{"formula": "GeAs₂Te₄", "sg": "R-3m", "xc": "GW (G₀W₀@HSE06)", "computed direct band gap [eV]": 0.64, "quasiparticle residue at the top of the valence band": 0.78, "Z_CBM": 0.78, "computed band gap in the presence of spin-orbit coupling [eV]": 0.32, "computed minimum direct band gap with spin-orbit coupling [eV]": 0.49}
{"formula": "Rb₂Ra₂O₃", "sg": "C2/m", "xc": "DFT-HSE06", "computed direct band gap [eV]": 2.28, "computed band gap in the presence of spin-orbit coupling [eV]": 1.55, "computed minimum direct band gap with spin-orbit coupling [eV]": 2.20}
{"formula": "Rb3PrNd2Te6", "sg": "C2/m", "xc": "DFT-HSE06", "remark": "4f levels left out", "computed direct band gap [eV]": 2.45, "computed band gap in the presence of spin-orbit coupling [eV]": 1.62, "computed minimum direct band gap with spin-orbit coupling [eV]": 2.33}
{"formula": "BaGeTeO₆", "sg": "P312", "xc": "DFT-HSE06", "computed direct band gap [eV]": 5.19}
{"formula": "Na₂SmYTe₄", "sg": "P2/m", "xc": "DFT-HSE06", "remark": "4f levels left out", "computed direct band gap [eV]": 1.76, "computed band gap in the presence of spin-orbit coupling [eV]": 1.46, "computed minimum direct band gap with spin-orbit coupling [eV]": 1.46}
{"formula": "C₇H₁₃FeNO₉", "sg": "P-1", "xc": "DFT-HSE06", "computed direct band gap [eV]": 1.91}
{"formula": "LiLuZnWO₆", "sg": "P2₁", "xc": "r2SCANh", "computed direct band gap [eV]": 4.67, "computed band gap in the presence of spin-orbit coupling [eV]": 4.43, "ρ [g/cc]": 7.96, "energy above the convex hull of competing phases [meV/atom]": 25}
{"formula": "K₆Te₂Se", "sg": "Immm", "xc": "DFT-HSE06", "computed direct band gap [eV]": 2.93, "computed band gap in the presence of spin-orbit coupling [eV]": 2.73, "computed minimum direct band gap with spin-orbit coupling [eV]": 2.78}
{"formula": "C₁₀H₉NO₆Zn", "sg": "P-1", "xc": "r2SCAN+rVV10", "computed direct band gap [eV]": 3.66}
{"formula": "Cu2GaAlSe4", "sg": "I-4", "xc": "DFT-HSE06", "computed direct band gap [eV]": 1.78, "computed band gap in the presence of spin-orbit coupling [eV]": 1.73, "experiment": "CuAl0.5Ga0.5Se2 (alloy): band gap 2.21 eV (single crystal, 10 K, from A exciton series, wavelength-modulated reflectivity)"}
{"formula": "B₅O₃N₃", "sg": "Cc", "xc": "DFT-HSE06", "computed direct band gap [eV]": 5.91}
{"formula": "RbAgAu2S2", "sg": "C2/m", "xc": "DFT-HSE06", "computed direct band gap [eV]": 2.52, "computed band gap in the presence of spin-orbit coupling [eV]": 2.09, "computed minimum direct band gap with spin-orbit coupling [eV]": 2.40}
{"formula": "SnB₂O₅", "sg": "P2₁/c", "xc": "DFT-HSE06", "computed direct band gap [eV]": 3.92, "ρ [g/cc]": 5.43, "energy above the convex hull of competing phases [meV/atom]": 91}
{"formula": "tin disulfide", "sg": "Fd-3m", "xc": "DFT-r2SCAN", "computed direct band gap [eV]": 1.61, "computed band gap in the presence of spin-orbit coupling [eV]": 1.53, "experiment": "SnS2 (P-3m1): smallest direct gap 2.88 eV (optical measurement), optical gap 2.29 eV (300 K, piezoreflectance)"}
{"formula": "Rb2MnV2O7", "sg": "P42/mnm", "xc": "DFT-HSE06", "computed direct band gap [eV]": 3.77}
{"formula": "CaCm₂S₄", "sg": "I-42d", "xc": "DFT-HSE06", "computed direct band gap [eV]": 2.89, "computed band gap in the presence of spin-orbit coupling [eV]": 2.81}